Calculated properties

## monoclinic Gd1 Nb1 O4 (C2/c, No. 15), uniaxial ε_[010] = +2%, ε$_⊥$ = 0
DFT (r2SCAN) results
calculated band gap: 4.08 eV
measured: unstrained Gd1 Nb1 O4 (monoclinic fergusonite, C2/c): band gap = 4.93 eV (powder, UV-vis diffuse reflectance)

## monoclinic Ge1 Ir1 Se1 (P2$_1$, No. 4)
hybrid DFT (HSE06) results
calculated band gap: 1.36 eV